DFT results

With r2SCAN, we obtain for Ti5CuGa4 in P4/mmm, #123 a field gradient Vzz (Cu) of -3.70 ×10²¹ V/m², a field gradient's asymmetry (Cu) of 0.03, a quadrupole coupling size (Cu) of 19.7 MHz and a highest NQR line (Cu) of 9.84 MHz.
With r2SCAN+rVV10, we obtain for Cs2TcI2Br4 in I4/mmm, #139 a mean spins with what they induce (Tc) of 3 μB.
With r2SCAN, we obtain for VIr7 in Fm-3m, #225 a colour CIELAB (L*) of 87, a colour CIELAB (a*) of 0.00, a colour CIELAB (b*) of 0.00 and a colour CIELAB (C*) of 1.
Calculations on MgZrAu4 in Cmmm, #65 with r2SCAN yield a nearest neighbours (Au–Au) of 2.86 Å, a nearest neighbours (Mg–Au) of 2.87 Å and a nearest neighbours (Zr–Au) of 2.87 Å.
Calculations on ZrNb2AlB8 in P6/mmm, #191 with r2SCAN yield a width of hyperbolic range of 0.00 eV and a mean interband ε2 from 800 to 2500 nm of 30.
With CAM-B3LYP, we obtain for Cd2AsI in I-42d, #122 a lowest optical phonon at the zone centre (negative if imaginary) of 28.32 cm⁻¹.
With r2SCAN+rVV10, we obtain for HfCo2Bi in P3 (remark: the magnetic order is undecided) a largest atomic moment of 1.93 μB, a magnetisation of 0.30 T, a size of the spin polarisation at Fermi level of 34 % and a lead of parallel spins over the best other order of 0.0 meV per magnetic atom.
With r2SCAN+U, we obtain for WO2 in P42/mnm, #136 a sunlight absorbed by an opaque piece of 75 %, a daylight through a 10 nm film of 68 %, a width of hyperbolic range of 0.00 eV and a mean interband ε2 from 800 to 2500 nm of 7.4.
Calculations on Ag2AuIn in F-43m, #216 with r2SCAN yield a mean Bader basin volume (Ag) of 17.4 Å³, a mean Bader basin volume (Au) of 21.6 Å³ and a mean Bader basin volume (In) of 17.2 Å³.
Calculations on C8H10N2O2 in P21, #4 with r2SCAN+rVV10 yield an electrons per atom (filled shells, C 2p) of 2.7, a band centre from the valence band top (filled shells, C 2p) of -4.91 eV, an electrons per atom (filled shells, H 1s) of 0.6, a band centre from the valence band top (filled shells, H 1s) of -5.98 eV, an electrons per atom (filled shells, O 2p) of 4.5 and a band centre from the valence band top (filled shells, O 2p) of -3.89 eV.
Calculations on the UPb(112) surface in I41/amd, #141 (UPb termination above UPb) with r2SCAN yield a tensile surface stress averaged over directions of 0.2 N/m.
With r2SCAN+rVV10 with HSE06 band edges, we obtain for Li on Ca's site in CaCdSn2Se4 in P2/m (in the growth that favours it most) a formation energy with Fermi level at valence band top (charge 0) of 0.03 eV and a formation energy with Fermi level at valence band top (charge -1) of 0.03 eV.
With r2SCAN, we obtain for CaCu5-type YFe5 in P6/mmm a mean on site force constant (Y) of 109 N/m and a mean on site force constant (Fe) of 127 N/m.
Calculations on Zr6SiBi2 in P-62m, #189 with r2SCAN yield a mean Bader charge (Zr) of 0.96 e, a mean Bader charge (Si) of -2.27 e and a mean Bader charge (Bi) of -1.73 e.
Calculations on LiAg2ScF6 in P21/c with r2SCAN yield a hole mass (along [10−1]) of 18 m_e and a hole mass (at 21° from the normal to the bc plane) of 31 m_e.
With r2SCAN+rVV10, we obtain for Na2AgCdBr6 in P1, #1 an energy above hull of 57 meV/atom, a cohesive energy of 2.64 eV/atom and a density of 4.40 g/cm³.
With PET-OMat-S (machine-learned potential), we obtain for L12 VPt3 (uniaxial ε_[111] = +2%, ε⊥ = 0) an energy relative to the unstrained cell of 6.828 meV/atom and a uniaxial stress, positive in tension of 7.247 GPa.
With r2SCAN, we obtain for the Sc4AsS2(130) surface in Cmcm, #63 (remark: on (130), with the saddle 0.30 eV below the gas) a barrier to splitting gaseous H2 in r2SCAN of 0 eV.
With r2SCAN+U, we obtain for Ti4O7 in P1 a highest phonon frequency of 823 cm-1, a highest longitudinal phonon frequency at gamma of 823 cm-1, a mean phonon frequency of 378 cm-1, a Debye temperature of the mean phonon frequency of 724 K, a widest phonon gap of 0 cm-1 and a zero point energy of 70.2 meV/atom.
With r2SCAN, we obtain for BaScGa in P4/nmm, #129 an electrons per atom (filled shells, Ga 4p) of 3.4 and a band centre from the Fermi level (filled shells, Ga 4p) of -0.98 eV.
Calculations on Ti6NbCo5 in Immm, #71 with r2SCAN yield a calculated band gap of 0.00 eV.
Calculations on half-Heusler TaFeSb (temp. 300 K) with r2SCAN yield a cubic forces at classical thermal displacements percent of harmonic of 10, a four phonon percent of heat carrying phonons scattering of 3 and a tunnelling percent of conductivity of 0.00.
Calculations on cubic InP (110) with a cubic AlAs (110) overlayer with r2SCAN+rVV10 yield a work of separation of 1.85 J/m², a shortest distance across of 2.37 Å and an interface dipole of 0.09 eV.
Calculations on the a-Zn0.9Hf0.1O0.67N0.29/GaN interface with r2SCAN with hybrid band edges (remark: a learned potential made the glass) yield a hole barrier of -0.043 eV.
With PBEsol, we obtain for BaVCl6 in R-3 a density of 3.551 g/cm³, a mean distance to the nearest neighbour of 2.409 Å, a lattice constant a of 8.999 Å, a lattice constant c of 8.019 Å and a mean distance from the Cl site to its first shell of neighbours of 2.290 Å.
Calculations on Tb2Te3 in Fddd, #70 with r2SCAN yield a shear modulus of 22 GPa and a Young's modulus of 55 GPa.
With r2SCAN+rVV10, against HSE06's band edges, we obtain for P_{i} in Ca2Bi10O17 in P1, #1 a defect's donor level, below the conduction-band bottom of 0.88 eV, a defect's acceptor level, above the valence-band top of 2.60 eV and a defect's deepest level, from the nearer band edge of 1.04 eV.
With r2SCAN, we obtain for Ni14CuSi in Amm2, #38 a field gradient Vzz (Cu) of 3.21 ×10²¹ V/m², a field gradient's asymmetry (Cu) of 0.44, a quadrupole coupling size (Cu) of 17.1 MHz, a highest NQR line (Cu) of 8.81 MHz, a field gradient Vzz (Si) of 1.00 ×10²¹ V/m² and a field gradient's asymmetry (Si) of 0.40.
When CuSbS2 (Pnma) is measured, the volume is 20.69 Å³/atom (diffraction). Calculations on chalcostibite CuSbS2 in Pnma with LDA yield a volume of 19.5 Å³ per atom.
With r2SCAN+rVV10 with HSE06 band edges, we obtain for P6222 NbGe2(0001) on R-3m Ba3P2O8(0001) (remark: this method failed a lab check: a barrier's change between two metals on one substrate) an electron barrier of 2.94 eV and a hole barrier of 4.12 eV.
Calculations on Ca8Pt2Au3 in Cmmm with r2SCAN yield an elastic constant (C11) of 65.4 GPa, an elastic constant (C12) of 24.0 GPa, an elastic constant (C13) of 45.9 GPa, an elastic constant (C22) of 82.2 GPa, an elastic constant (C23) of 25.3 GPa and an elastic constant (C33) of 65.7 GPa.
Calculations on H_{i} in CuAlSeS in I212121, #24 (at the chemical potential limit most favorable to the defect) with r2SCAN with HSE06 band edges yield a formation energy with Fermi level at valence band top (charge +1) of 0.89 eV, a formation energy with Fermi level at valence band top (charge 0) of 1.95 eV and a formation energy with Fermi level at valence band top (charge -1) of 3.08 eV.